RbYP2O7 (P21/c, 44 atoms per cell, 293 K, diffraction) by measurement -> volume of the unit cell 702.4 Å³, or 15.96 Å³ per atom
Fe3Pt (Pm-3m, 4 atoms per cell) by measurement -> volume of the unit cell 51.48 Å³, or 12.87 Å³ per atom
MnCoGe (Pnma, 12 atoms per cell, 295 K, X-ray powder diffraction) by measurement -> volume of the unit cell 161 Å³, or 13.41 Å³ per atom
CuFeS2 (chalcopyrite, I-42d, 16 atoms per cell) by measurement -> volume of the unit cell 290.1 Å³, or 18.13 Å³ per atom
Tb4RhIn (F-43m, 96 atoms per cell, X-ray diffraction) by measurement -> volume of the unit cell 2517 Å³, or 26.22 Å³ per atom
TlSr2CaCu2O7 (tetragonal, P4/mmm, 13 atoms per cell) by measurement -> volume of the unit cell 175.8 Å³, or 13.52 Å³ per atom
KPrF4 (Pnma, Z = 4, 293 K, diffraction) by measurement -> volume of the unit cell 369.6 Å³, or 15.40 Å³ per atom
Ce2B2Ir5 (R-3m, hexagonal axes, 54 atoms per cell, diffraction) by measurement -> volume of the unit cell 818.8 Å³, or 15.16 Å³ per atom
PtTl (CoSn type, P6/mmm, Z = 3) by measurement -> volume of the unit cell 126.2 Å³, or 21.04 Å³ per atom
Na3BO3 (P21/c, Z = 4, diffraction) by measurement -> volume of the unit cell 341.1 Å³, or 12.18 Å³ per atom
Pr (hexagonal, P63/mmc, 4 atoms per cell) by measurement -> volume of the unit cell 138 Å³, or 34.49 Å³ per atom
Al5C3N (8H, P63mc, 18 atoms per cell) by measurement -> volume of the unit cell 202 Å³, or 11.22 Å³ per atom
K2Pb(PO3)4 (tetragonal, I-4, Z = 2, X-ray diffraction) by measurement -> volume of the unit cell 568.3 Å³, or 14.95 Å³ per atom
ScS (NaCl type, Fm-3m, Z = 4, 298 K) by measurement -> volume of the unit cell 139.8 Å³, or 17.47 Å³ per atom
Tb3CoGaS7 (P63, 24 atoms per cell, 173 K, X-ray diffraction) by measurement -> volume of the unit cell 488.8 Å³, or 20.37 Å³ per atom
SiHg4S6 (Cc, 44 atoms per cell, diffraction) by measurement -> volume of the unit cell 1010 Å³, or 22.96 Å³ per atom
Pd20Sb7 (rhombohedral, R-3, hexagonal axes, 81 atoms per cell, X-ray diffraction) by measurement -> volume of the unit cell 1314 Å³, or 16.22 Å³ per atom
H4C3NO (Pbcn, 72 atoms per cell, 173 K, diffraction) by measurement -> volume of the unit cell 648.6 Å³, or 9.01 Å³ per atom
ThPdSn (P63mc, Z = 2, X-ray diffraction) by measurement -> volume of the unit cell 143.5 Å³, or 23.92 Å³ per atom
CuS (P63/mmc, 12 atoms per cell, diffraction) by measurement -> volume of the unit cell 203.7 Å³, or 16.97 Å³ per atom
CeSI (Pbca, Z = 8, diffraction) by measurement -> volume of the unit cell 741.6 Å³, or 30.90 Å³ per atom
Th (fcc, Fm-3m, 4 atoms per cell) by measurement -> volume of the unit cell 128 Å³, or 32.01 Å³ per atom
Rb4O6 (cubic Pu2C3 type, I-43d, Z = 4, powder XRD) by measurement -> volume of the unit cell 810.2 Å³, or 20.26 Å³ per atom
Cs3Cr2Cl9 (P63/mmc, 28 atoms per cell, diffraction) by measurement -> volume of the unit cell 807.9 Å³, or 28.85 Å³ per atom
B2W (P63/mmc, Z = 4, diffraction) by measurement -> volume of the unit cell 107 Å³, or 8.91 Å³ per atom
Pt5Se4 (P21/c, 18 atoms per cell, diffraction) by measurement -> volume of the unit cell 330.3 Å³, or 18.35 Å³ per atom
ZnSiO3 (Pbca, Z = 16, diffraction) by measurement -> volume of the unit cell 873.1 Å³, or 10.91 Å³ per atom
Cu3B7BrO13 (F-43c, Z = 8, diffraction) by measurement -> volume of the unit cell 1709 Å³, or 8.90 Å³ per atom
AgSbO3 (Fd-3m, Z = 16, powder X-ray diffraction) by measurement -> volume of the unit cell 1083 Å³, or 13.54 Å³ per atom
Sb4S5Cl2 (Pnma, Z = 4, diffraction) by measurement -> volume of the unit cell 1124 Å³, or 25.54 Å³ per atom
Co2Lu (C15 Cu2Mg type, Fd-3m, Z = 8) by measurement -> volume of the unit cell 361.4 Å³, or 15.06 Å³ per atom
Ba(FeSb3)4 (Im-3, 34 atoms per cell, powder X-ray diffraction) by measurement -> volume of the unit cell 778.4 Å³, or 22.90 Å³ per atom